DFT results

## B2 ScPt (Pm-3m, #221)
GGA-PBEsol results
mean atomic volume: 17.3 Å³ per atom
experiment: volume 17.45 Å³/atom (diffraction)

## zinc-blende BP (F-43m, #216), +1.5% isotropic strain within the (110) plane
r²SCAN results
mean atomic volume: 12.0 Å³ per atom
experiment: unstrained BP (F-43m): volume 11.68 Å³/atom (diffraction)

## rock-salt NaCl (Fm-3m), at 6 GPa
GGA-PBE results
mean atomic volume: 19.4 Å³ per atom
experiment: NaCl (Fm-3m) at ambient pressure: volume 21.99 Å³/atom (293 K, diffraction)

## β-cristobalite SiO2 (I-42d, #122)
rigid-ion Morse (force field) results
remark: doubtful
mean atomic volume: 17.0 Å³ per atom
experiment: SiO2 (P3221): volume 12.56 Å³/atom (diffraction)

## LiVO2 (Cm), no spin
r²SCAN+rVV10 results
mean atomic volume: 8.3 Å³ per atom

## Ba2LaTaO6 (R-3, #148)
GGA-PBE results
mean atomic volume: 16.6 Å³ per atom

## UO2(OH)2·H2O (Ama2, #40)
r²SCAN+rVV10 results
mean atomic volume: 12.9 Å³ per atom

## P3N5 (Pbam, #55)
r²SCAN results
mean atomic volume: 9.1 Å³ per atom
experiment: P3N5 (Imm2): volume 9.25 Å³/atom (diffraction)

## GeH4 (P21/c, #14)
r²SCAN+D4 results
mean atomic volume: 13.3 Å³ per atom

## K3Cu3Sb2 (I-43m)
r²SCAN+rVV10 results
mean atomic volume: 28.3 Å³ per atom

## KYS2 (R-3m, #166), under 4 GPa
r²SCAN results
mean atomic volume: 24.1 Å³ per atom
experiment: KYS2 (R-3m) at ambient pressure: volume 25.54 Å³/atom (293 K, diffraction)

## VRe2B4 (Immm, #71)
GGA-PBE results
mean atomic volume: 9.2 Å³ per atom